With r²SCAN+D3(BJ), we obtain for O at the N position (site 1 of 9) in bismuth nitride BiN9 (space group P-1) (1 out of 36) an a-axis length of 6.348 angstrom, a unit cell dimension b of 6.939 angstrom, a lattice parameter c of 6.681 angstrom, a ⟨dNN⟩ at the dopant site of 1.180 angstrom and a ΔV_atom/V_atom of 0.114 %.

Calculations on intermetallic DyRuNi (space group Imma) (ε_biax = -3.6% in the (100) plane) with PBEsol yield an a-axis length of 5.214 angstrom, a unit cell dimension b of 4.902 angstrom, a lattice parameter c of 7.176 angstrom, a D_calc of 11.67 g/cm^3, a mean nearest-neighbor separation of 2.634 angstrom and a smallest first-neighbour distance of nickel of 2.451 angstrom.

With r²SCAN, we obtain for orthorhombic SnS (space group Pnma) (ε_biax = +1.2% in the (010) plane) an a-axis length of 11.48 angstrom, a unit cell dimension b of 3.930 angstrom, a lattice parameter c of 4.609 angstrom, a D_calc of 4.814 g/cm^3, a mean nearest-neighbor separation of 2.637 angstrom and a smallest first-neighbour distance of sulfur of 2.637 angstrom. As measured, SnS (Pnma) has a = 11.32, b = 4.05, c = 4.242 Å (diffraction, on the paper's own axes). As measured, unstrained SnS (orthorhombic, Pnma) has a density of 5.08 g/cm³.

Calculations on Cd2SeTe (space group Pmc21) with HSE06 yield an a-axis length of 4.496 angstrom, a unit cell dimension b of 7.771 angstrom, a lattice parameter c of 7.344 angstrom, a D_calc of 5.584 g/cm^3, a mean nearest-neighbor separation of 2.710 angstrom and a minimum interatomic distance of 2.667 angstrom.

With r²SCANh, we obtain for NaGe3P3 (space group Pmc21) an a-axis length of 3.620 angstrom, a unit cell dimension b of 8.413 angstrom and a lattice parameter c of 10.422 angstrom. Experimentally, it has a = 3.628, b = 8.407, c = 10.332 Å (93 K, diffraction, on the paper's own axes).

With r²SCAN, we obtain for intermetallic AgNi8CuSn2 (space group P3m1) an a-axis length of 4.139 angstrom, a lattice parameter c of 10.16 angstrom, a D_calc of 9.678 g/cm^3 and a mean nearest-neighbor separation of 2.503 angstrom.

Calculations on the scandium chromium oxide Sc3CrO6 (space group R-3) with PBE yield an a-axis length of 8.823 angstrom and a lattice parameter c of 10.275 angstrom. Experiment gives it a = 8.82, c = 10.22 Å.

Calculations on Al2B3N5 (space group I-4m2) with r²SCAN yield an a-axis length of 2.744 angstrom, a lattice parameter c of 20.08 angstrom, a D_calc of 3.436 g/cm^3 and a mean nearest-neighbor separation of 1.683 angstrom.

With optB88-vdW, we obtain for Pt2Si (space group I4/mmm) an a-axis length of 3.973 angstrom and a lattice parameter c of 6.045 angstrom. When it is measured, a = 3.933, c = 5.91 Å (tetragonal).

With PBEsol, we obtain for intermetallic BaIn3Bi (space group I4mm) an a-axis length of 4.880 angstrom, a lattice parameter c of 13.40 angstrom, a D_calc of 7.190 g/cm^3, a mean nearest-neighbor separation of 3.106 angstrom and a minimum interatomic distance of 2.931 angstrom.

Calculations on a (111) film of DyAl3 (about 7 Å thick) with PBEsol yield an a-axis length of 5.942 angstrom, a mean nearest-neighbor separation of 2.866 angstrom and a vertical distance between the top and bottom atoms of 5.048 angstrom.

With PBEsol, we obtain for the potassium lanthanum titanium oxide KLaTi2O6 (space group Amm2) (relaxed from orthorhombic Amm2) an a-axis length of 7.804 angstrom, a unit cell dimension b of 5.497 angstrom, a lattice parameter c of 5.497 angstrom, a D_calc of 5.207 g/cm^3, a mean nearest-neighbor separation of 2.086 angstrom and a shortest distance between titanium and a neighbouring atom of 1.903 angstrom.

Calculations on GePb2Si2C4Sn (space group P1) with HSE06 yield an a-axis length of 5.090 angstrom, a unit cell dimension b of 6.033 angstrom, a lattice parameter c of 6.185 angstrom, a D_calc of 7.379 g/cm^3, a mean nearest-neighbor separation of 2.048 angstrom and a smallest first-neighbour distance of tin of 2.192 angstrom.

With r²SCAN, we obtain for the lanthanum palladium zinc germanide LaPdZnGe2 (space group I-4m2) an a-axis length of 4.266 angstrom, a lattice parameter c of 10.63 angstrom, a D_calc of 7.829 g/cm^3 and a mean nearest-neighbor separation of 2.683 angstrom.

With HSE06, we obtain for CaZnSiGeN4 (space group I-4) (ε_biax = -1% in the (001) plane) an a-axis length of 4.814 angstrom, a lattice parameter c of 8.187 angstrom, a D_calc of 4.589 g/cm^3, a mean nearest-neighbor separation of 1.882 angstrom, a smallest first-neighbour distance of zinc of 2.146 angstrom and a longest center-to-vertex distance in the Zn coordination polyhedron of 2.146 angstrom.

With r²SCAN+rVV10, we obtain for Mo4SeS2Te5 (space group Cm) (remark: doubtful: two programs disagree under rev-vdW-DF2) an a-axis length of 28.04 angstrom.